DFT results

Calculations on cubic ZrV2O7 (space group No. 205) with HSE06 hybrid DFT yield an ion-clamped dielectric constant of 3.55, an optical index n of 1.88, a birefringence magnitude of 0.000, an electronic zero-frequency reflectivity R(0) of 0.094 and an electronic polarisability of 19.4 Å³ per formula unit.

Calculations on SrScPt2Ga2 (space group No. 164) with SevenNet-l3i5 (machine-learned potential) yield a Hill shear modulus of 14.78 GPa, a Young's modulus (Voigt–Reuss–Hill average) of 41.85 GPa, a C11 of 130.6 GPa, a C12 of 108.0 GPa, a C13 of 55.86 GPa and a C33 of 89.42 GPa.

Calculations on Nd3MnBi5 (space group No. 193) with r²SCAN+rVV10 yield an average atomic basin volume of neodymium from Bader analysis of 22.1 Å3, an average atomic basin volume of manganese from Bader analysis of 15.0 Å3 and an average atomic basin volume of bismuth from Bader analysis of 35.3 Å3.

Calculations on Ga2AlAsTe3 (space group Cm) with G0W0@r²SCAN (with r²SCAN's spin-orbit coupling added) yield a calculated G0W0+SOC direct band gap of 1.01 eV and a calculated G₀W₀+SOC gap difference E_g(direct) − E_g(fundamental) of 0.00 eV.

With r2SCAN meta-GGA, we obtain for CsNa3P4O12·4H2O (space group Imm2) an atomic volume of 12.1 Å³ per atom. In experiments on CsNa3P4O12·4H2O (Imm2), the volume is 12.39 Å³/atom (diffraction).

Calculations on the Sr6BiFe(BO3)6(31-42) surface (space group No. 148) (top layer 2 O, then O, from the bulk band edges) with r²SCAN+U yield a conduction band minimum below the vacuum level of 3.06 eV.

Calculations on LiLaP4O12 (space group No. 15) with r2SCAN meta-GGA yield a C11 of 114 GPa, a C12 of 15.2 GPa, a C13 of 38.7 GPa, a C22 of 117 GPa, a C23 of 34.1 GPa and a C33 of 108 GPa.

With HSE12, we obtain for the Zn5SSe3Te(11-20) surface (space group No. 160) (d_slab = 8.0 Å) a calculated energy band gap of 3.02 eV.

Calculations on NbRuAs (space group P-62m) with r2SCAN meta-GGA yield an unscreened plasma frequency of 1.90 eV, an rms Fermi velocity ⟨v_F²⟩^(1/2) of 1.69 ×10⁵ m/s, a product of resistivity and mean free path of 26.9 ×10⁻¹⁶ Ω m², an ω_p,min of 1.77 eV, a Drude plasma energy (maximum over directions) of 2.14 eV and an electrical resistivity times electron mean free path (ρ·λ) for transport along the best axis of 24.1 ×10⁻¹⁶ Ω m².

Calculations on the interface of ZnSe with GaAs, pseudomorphic on Ge(110) with HSE06+SOC yield a VBM of ZnSe relative to GaAs of -0.956 eV, a calculated energy gap of ZnSe of 2.319 eV and a calculated energy gap of GaAs of 1.306 eV. Measurements on the interface of GaAs with ZnSe find a valence band offset of 0.96 eV (in size, (110) face, ZnSe grown on GaAs (110) at 300 C, XPS).

Calculations on a substitutional Al impurity at the Zn site in Mg3ZnS4 (space group No. 215) (at the defect's most favorable μ limit) with r²SCAN with HSE06 band edges yield a formation energy (charge +1, Fermi level at VBM) of -2.62 eV, a formation energy (charge 0, Fermi level at VBM) of 1.40 eV and a formation energy (charge -1, Fermi level at VBM) of 5.50 eV.

Calculations on p-type carriers in ZnInAsTe (space group No. 160) with r²SCAN+SOC (remark: The undoped crystal's own electrons and holes change the coefficient by 10 μV/K or more up to 10¹⁸ per cm³ at 600 K and up to 10¹⁹ at 900 K, and the second set's often at heavier doping and lower temperature too. Those values hang on the gap, and on giving electrons and holes the same relaxation time. r2SCAN usually makes a gap too narrow. HSE06 gives these bands a gap of 0.81 eV) yield a (PF/τ)_max (600 K, abs(S) ≥ 100 μV/K) of 18 ×10¹⁰ W/(m K² s) and a (PF/τ)_max (900 K, abs(S) ≥ 100 μV/K) of 39 ×10¹⁰ W/(m K² s).

Calculations on Sc2Co3Ga (space group No. 194) with DFT (PBEsol) (remark: doubtful: it relaxed to a cell whose proportions differ from the given one's by over 8%) yield a C13 of 102.8 GPa, a C33 of 220.7 GPa, a C44 of 43.13 GPa, a maximum site-projected spin moment of 0.122 Bohr magnetons, a Poisson's ratio from the Hill-averaged bulk and shear moduli of 0.320 and an isotropic aggregate V_P of 5.829 km/s.

Calculations on PtAu2Sn3 (space group R-3c) with r2SCAN meta-GGA yield a C11 of 133 GPa, a C12 of 93.8 GPa, a C13 of 75.1 GPa, a C33 of 175 GPa, a C44 of 36.5 GPa and a C14 of -0.2 GPa.

Calculations on orthorhombic YCoO3 with r²SCAN+U yield an a-axis hole mass m_h,a of 5.0 m0, an effective hole mass parallel to b of 5.7 m0 and a hole eff. mass (c direction) of 9.0 m0.

Calculations on Ba4ZnAu (space group No. 123) with WC yield an enthalpy of formation of -0.02 eV/atom.

With r²SCAN+SOC, we obtain for CB electrons in 2H-WSe2 (space group No. 194) (remark: The undoped crystal's own electrons and holes change the coefficient by 10 μV/K or more up to 10¹⁸ per cm³ at 900 K, and the second set's often at heavier doping and lower temperature too. Those values hang on the gap, and on giving electrons and holes the same relaxation time. r2SCAN usually makes a gap too narrow. HSE06 gives these bands a gap of 1.40 eV) an absolute Seebeck coefficient S(T = 300 K) at doping level N = 1e+18 cm⁻³ of -563 uV/K, an absolute Seebeck coefficient S(T = 300 K) at doping level N = 1e+19 cm⁻³ of -366 uV/K, an absolute Seebeck coefficient S(T = 300 K) at doping level N = 1e+20 cm⁻³ of -180 uV/K and an absolute Seebeck coefficient S(T = 300 K) at doping level N = 1e+21 cm⁻³ of -59 uV/K.

Calculations on Li2Cu (space group I4/mmm) with HSE06 hybrid DFT yield a lowest zone-center optical phonon frequency (negative if imaginary) of 211.2 cm-1.

With r2SCAN meta-GGA, we obtain for HfTiAu6 (space group C2/m) an electric field gradient V_zz at Hf of 9.45 ×10²¹ V/m², a Hf quadrupolar asymmetry parameter η_Q of 0.04, an absolute value of the nuclear quadrupole coupling constant of hafnium of 770 MHz, a highest-frequency Hf NQR line of 165 MHz, an electric field gradient V_zz at Ti of 4.11 ×10²¹ V/m² and a Ti quadrupolar asymmetry parameter η_Q of 0.06.

Calculations on Co2Cu5Al (space group R-3m) with DFT (PBEsol) yield an enthalpy of formation of 0.08 eV/atom.

Calculations on BaTbPuO6 (space group P-31c) with r2SCAN meta-GGA (remark: 4f levels left out) yield an energy above the convex hull of 65 meV per atom, a theoretical density of 6.64 g/cm³ and a net moment of the non-4f electrons of 1 μB per formula unit.

Calculations on Sr6YAl(BO3)6 (space group No. 148) with r2SCAN meta-GGA yield a Fröhlich polaron constant α of conduction electrons of 2.76, a polaron binding energy E_pol (electron) of 163 meV, a m*_pol (electron) of 0.92 m0, a Fröhlich polaron coupling constant for holes of 15.0 and an average longitudinal optical (LO) phonon energy of 57 meV.

Calculations on Fm-3m Au(110) on F-43m InP(110) with r²SCAN+rVV10 (remark: this method failed a lab check: work of separation) yield a W_sep of 1.58 J/m^2.

Calculations on Sc5Si2Te2 (space group No. 64) with r²SCAN+SOC (remark: doubtful: it includes the strain energy of another functional's geometry) yield an enthalpy of formation of -1.08 eV/atom.

With DFT (PBEsol), we obtain for MnAu2Ag6 (space group No. 2) (+2% uniaxial deformation along [100]) a length of lattice vector a of 4.077 Å, a lattice parameter b of 6.277 Å, a c lattice constant of 6.470 Å, a theoretical density of 12.23 g/cm³, a mean distance to the closest neighbouring atom of 2.814 Å and a minimum distance from Au to its nearest neighbors of 2.800 Å.

With r2SCAN meta-GGA, we obtain for BaAl3Si (space group No. 107) an ab-plane electron-phonon resistivity at room temperature of 19.71 micro-ohm cm, a c-axis ρ_e-ph at room temperature of 72.59 micro-ohm cm, a λ of 0.435 and an electron mean free path at room temperature of 8.471 nm.

Calculations on AlB2PAs2 (space group No. 44) with DFT (PBEsol) yield a lowest zone-center optical phonon frequency (negative if imaginary) of 141.1 cm-1.

With r²SCAN+U, we obtain for FeZr3F15 (space group No. 167) (for T = 600 K) a 50% quantile of the κ_L-weighted phonon frequency distribution for a 100 nm grain size of 74 cm-1 and a 90% quantile of the κ_L-weighted phonon frequency distribution for a 100 nm grain size of 241 cm-1.

Calculations on Co5RuGa6 (space group No. 65) with r2SCAN meta-GGA yield a largest local spin moment inside an integration sphere of 0.88 Bohr magnetons.

With r²SCAN+rVV10, we obtain for AlF3 (01-12) (R-3c) with a CaAg (010) (Cmcm) overlayer, coincidence cell 2 a shortest film–substrate distance of 2.16 Å and an interface dipole potential of -1.98 eV.

With r2SCAN meta-GGA, we obtain for LaRhGa5 (space group No. 123) a bulk resistivity times mean free path along the axis where the product is largest of 23.5 ×10⁻¹⁶ Ω m².

Calculations on Sr4O3F2 (space group No. 12) with HLE17 (remark: doubtful) yield a harmonic average of the effective mass of holes over crystal directions of 2.660 m0.